First-principles data

r²SCAN run on hexagonal BiBaNa (space group P-62m) finished: refractive indices for light polarised (across c) = 3.071, refractive indices for light polarised (along c) = 3.114
LDA run on CaCu2Zn2B (space group P4/mmm), on the lattice of CaRu2Zn2B finished: density of states within about 0.2 eV of the Fermi level = 0.276 states/eV per atom
r²SCAN run on trigonal InMg2Sc3(0001) slab (space group P-3m1), terminated by half a layer of Mg over Sc finished: mean surface energy = 1.36 J/m², mean tensile surface stress averaged over directions = 0.8 N/m
r2SCAN+U run on Ba2Fe3F10 (space group P21/c) finished: elastic constant (C44) = 29.1 GPa, elastic constant (C55) = 22.4 GPa, elastic constant (C66) = 31.1 GPa, elastic constant (C15) = -4.3 GPa, elastic constant (C25) = -2.6 GPa, elastic constant (C35) = -8.1 GPa
r²SCAN run on sellaite (magnesium difluoride) finished: bulk modulus = 105 GPa [observed: bulk modulus = 99.63 GPa (rutile, single crystal, 298 K, isothermal, Hill average from single-crystal constants, ultrasonic pulse)]
MACE-MPA-0 (machine-learned potential) run on tetragonal Au4V (space group I4/m) (remark: not the ground state) finished: lowest optical phonon at the zone centre (negative if imaginary) = 58.91 cm⁻¹
r2SCAN with spin–orbit coupling run on VPd9Sn2 (space group P4/mmm) finished: magnetic anisotropy constant = -0.084 MJ/m³, magnetic anisotropy energy = -0.098 meV per magnetic atom
HISS run on VRh2Ga (space group I4/mmm), (100) surface, 7.8 Å film (remark: doubtful) finished: work function = 4.4 eV
r2SCAN+rVV10 with HSE06 band edges run on stibioclaudetite (SbAsO3), Sb_{i} center, under the most favorable growth conditions for the defect finished: formation energy with Fermi level at valence band top (charge +2) = 0.10 eV, formation energy with Fermi level at valence band top (charge -2) = 11.26 eV
HSE run on monoclinic SnGe3S4 (space group Pm), (001) plane strained biaxially by -1.2% finished: computed band gap = 1.3 eV [observed: Ge0.75Sn0.25S (Pnma): band gap = 1.4 eV (nanostructure, diffuse reflectance)]
PET-OMat-S (machine-learned potential) run on monoclinic FeCrSb4(110) slab (space group P2/m), slab thickness = 8.3 Å finished: surface energy = 0.6 J/m²
r2SCAN+U run on Y2CoPdO6 (space group P21/c), at 600 K finished: frequency below which heat is carried in 100 nm grains (50%) = 79 cm-1, frequency below which heat is carried in 100 nm grains (90%) = 261 cm-1
r2SCAN with spin–orbit coupling run on delafossite AgRhO2 (space group R-3m), holes (remark: The undoped crystal's own electrons and holes change the coefficient by 10 μV/K or more up to 10¹⁸ per cm³ at 600 K and up to 10¹⁹ at 900 K, and the second set's often at heavier doping and lower temperature too. Those values, of which some even have their sign reversed, hang on the gap, and on giving electrons and holes the same relaxation time. r2SCAN usually makes a gap too narrow. HSE06 gives these bands a gap of 2.12 eV) finished: highest power factor over relaxation time (300 K) = 37 ×10¹⁰ W/(m K² s), highest power factor over relaxation time (600 K) = 67 ×10¹⁰ W/(m K² s), highest power factor over relaxation time (900 K) = 80 ×10¹⁰ W/(m K² s)
HSE run on monoclinic AlYBaTe4 (space group P21/m) finished: computed least direct gap = 1.71 eV, computed band gap with spin-orbit coupling = 1.26 eV, computed least direct gap with spin-orbit coupling = 1.66 eV
r²SCAN run on monoclinic Sn2Pt2Sr (space group C2/m) finished: colour CIELAB (L*) = 79, colour CIELAB (a*) = -1, colour CIELAB (b*) = 18, colour CIELAB (C*) = 18
HSE06 with spin–orbit coupling run on BaSb2F12 (space group P-1), holes (remark: The holes are so heavy that they may hop rather than move in bands, which the calculation assumes) finished: Seebeck coefficient at 600 K (doping 1e+18 per cm³) = 879 μV/K, Seebeck coefficient at 600 K (doping 1e+19 per cm³) = 681 μV/K, Seebeck coefficient at 600 K (doping 1e+20 per cm³) = 483 μV/K, Seebeck coefficient at 600 K (doping 1e+21 per cm³) = 285 μV/K
r²SCAN run on NbIr3 on Ge(001) finished: interface energy = 1.05 J/m²
HSE run on cubic AlCuNiTi (space group F-43m), (001) plane strained biaxially by -1% finished: computed band gap = 0.0 eV
r²SCAN run on orthorhombic Rh6TiSc5 (space group Cmmm) finished: mean Bader basin volume (Sc) = 10.0 Å³, mean Bader basin volume (Ti) = 10.0 Å³, mean Bader basin volume (Rh) = 22.5 Å³
the study of a defect (r2SCAN, against HSE06's band edges) run on monoclinic Ru2SeS3 (space group P21), Ga_{Ru} center finished: defect's formation energy in mid-gap, under the growth that favours it = 0.81 eV, defect's formation energy in mid-gap on its cheapest site, under the growth that favours it = 0.81 eV
r²SCAN run on tetragonal IrRuAcGe2 (space group I-4m2) finished: electrons per atom (filled shells, Ir 5d) = 8.0, band centre from the Fermi level (filled shells, Ir 5d) = -3.26 eV, electrons per atom (filled shells, Ge 4s) = 1.3, band centre from the Fermi level (filled shells, Ge 4s) = -9.54 eV, electrons per atom (filled shells, Ge 4p) = 2.7, band centre from the Fermi level (filled shells, Ge 4p) = -3.86 eV
HSE06 with spin–orbit coupling run on zinc-blende GaN (space group F-43m), electrons finished: highest power factor over relaxation time (300 K) = 1.8 ×10¹⁰ W/(m K² s), highest power factor over relaxation time (600 K) = 5.0 ×10¹⁰ W/(m K² s), highest power factor over relaxation time (900 K) = 8.9 ×10¹⁰ W/(m K² s)
MACE-MPA-0 (machine-learned potential) run on Mg2ZnCd2O5 (space group Imm2) finished: transverse speed of sound in a polycrystal = 2.510 km/s, elastic Debye temperature = 349.0 K
r²SCAN run on orthorhombic U3CaP4 (space group Cmmm) finished: colour CIELAB (L*) = 64, colour CIELAB (a*) = 1, colour CIELAB (b*) = -2, colour CIELAB (C*) = 2
CAM-B3LYP run on monoclinic SnIn2MgAs4 (space group C2) finished: computed band gap = 3.1 eV
r²SCAN run on orthorhombic RuRb3H7 (space group Fmm2), 99Ru Mössbauer effect finished: isomer shift against Ru metal (Ru) = -0.12 mm/s, quadrupole coupling (Ru) = -0.75 mm/s, field gradient Vzz (Ru) = -9.63 ×10²¹ V/m², field gradient's asymmetry (Ru) = 0.06
MS0 run on Ti3In3Al2 (space group P-62m) finished: density of states within about 0.2 eV of the Fermi level = 0.781 states/eV per atom
r²SCAN run on orthorhombic Ge3Si3C4 (space group Imm2) finished: density of states within about 0.2 eV of the Fermi level = 0.115 states/eV per atom
HSE run on 4H-carborundum (space group P63mc), N_{C}–S_{C} complex (remark: shallow levels aren't counted) finished: highest stable charge = 3 e, lowest stable charge = 0 e
HSE run on BN (space group F-43m), S on N's site next to a vacancy of B finished: net spin moment (charge +1) = 1 μB, net spin moment (charge -1) = 1 μB, net spin moment (charge -2) = 0 μB
r²SCAN run on triclinic SrSi7P10 (space group P1), calculated at 300 K finished: median free path (heat carriers) = 6.3 nm, median speed (heat carriers) = 2.0 km/s, median lifetime (heat carriers) = 4.4 ps
r²SCAN run on tetragonal MnWNb14 (space group P4/mmm) finished: bulk modulus = 168 GPa